Pb3Te2Br2 (C2/m) by DFT (PBEsol) => formation energy -0.62 eV per atom
alpha′-NaV2O5 by r2SCAN meta-GGA => formation energy -2.57 eV per atom
rhombohedral aluminum carbide (R-3m) by r2SCAN meta-GGA => formation energy -0.21 eV per atom [experiment: formation enthalpy = -208 kJ/mol, or -0.3079 eV/atom (powder, 298.15 K, oxygen bomb combustion calorimetry)]
SrLaNb2O3N3 (Pm) by HSE06 hybrid DFT => formation energy -2.16 eV per atom
SrIn2Te2Se2 (Cccm) by r²SCAN+rVV10 => formation energy -1.02 eV per atom
Yb2YTaO7 (Cmcm) by r2SCAN meta-GGA => formation energy -3.52 eV per atom
BaZn2AgGa (I4mm) by HSE06 hybrid DFT => formation energy -0.26 eV per atom
HfZr2NiCu2Al3 (Amm2) by r2SCAN meta-GGA => formation energy -0.56 eV per atom
Sc3RhIr2Ge3 (Amm2) by AM05 (remark: doubtful: it includes the strain energy of another functional's geometry) => formation energy -0.98 eV per atom
La2MgPd4As3 (P-4m2) by r2SCAN meta-GGA => formation energy -1.00 eV per atom
AgAlSiTe4 (I-4) by DFT-LDA (remark: doubtful: it includes the strain energy of another functional's geometry) => formation energy -0.16 eV per atom
TiSn2Se6 (C2/m) by PET-OMat-S (machine-learned potential) (remark: doubtful: it includes the strain energy of another functional's geometry) => formation energy -0.54 eV per atom
InGaSe2 (C2/m), two-dimensional (2D) nanosheet, 1 monolayer by r²SCAN+D3(BJ) => formation energy -0.60 eV per atom
La6Pt2Se3S (C2/m) by r²SCAN+rVV10 => formation energy -1.91 eV per atom
Ba4Mn2ScSbO10F (I4_1md) by r2SCAN meta-GGA => formation energy -2.81 eV per atom
C8H18N2Te4 (C2/m) by r²SCAN+rVV10 (remark: doubtful: it includes the strain energy of another functional's geometry) => formation energy 0.01 eV per atom
ScAl3O6 (Pna2_1) by HSE06 hybrid DFT => formation energy -3.27 eV per atom
KBiZnSe3 (P2_1/m) by r²SCAN+rVV10 => formation energy -0.86 eV per atom
Pt5NiGe3 (Amm2) by vdW-DF2 (remark: doubtful: it includes the strain energy of another functional's geometry) => formation energy -0.07 eV per atom
MgBe2H6 (P2_1/c) by r2SCAN meta-GGA => formation energy -0.14 eV per atom
NaSr3SbO6 (R-3c) by r2SCAN meta-GGA => formation energy -2.59 eV per atom
NdNiRu (Imma) by r2SCAN meta-GGA => formation energy -0.24 eV per atom
Mn6O7F5 (P1) by r²SCAN+U => formation energy -2.27 eV per atom
SrAu2P (I-4m2) by r²SCAN+rVV10 (remark: doubtful: it includes the strain energy of another functional's geometry) => formation energy -0.73 eV per atom